η-Mn3N2 (I4/mmm): calculated and measured properties

Lattice constant a
- experiment: 2.974 Å (tetragonal)
- experiment: 2.977 Å (powder, XRD Rietveld refinement)
- calculated, DFT (r2SCAN): 2.962 Å

Formation energy
- experiment: -191.63 kJ/mol, or -0.39722 eV/atom (formation enthalpy, 298 K)
- experiment: -204.2 kJ/mol, or -0.4233 eV/atom (formation enthalpy, tetragonal)
- experiment: -194 kJ/mol, or -0.403 eV per atom (formation enthalpy, for the composition Mn₃N₁.₉₅, by oxide melt solution calorimetry)
- calculated, DFT (r2SCAN): -0.585 eV/atom
- calculated, r2SCAN+U: -0.351 eV/atom
- calculated, r2SCAN+rVV10: -0.642 eV/atom

Lattice constant c
- experiment: 12.126 Å (tetragonal)
- experiment: 12.131 Å (295 K, neutron powder diffraction)
- calculated, DFT (r2SCAN): 12.06 Å

Heat capacity at 300 K
- experiment: 28.87 cal/(mol K) (heat capacity, η, 298 K, calorimetry)
- experiment: 29.1 cal/(mol K) (heat capacity, 293 K)
- calculated, DFT (r2SCAN): 104 J/(K mol Mn3N2)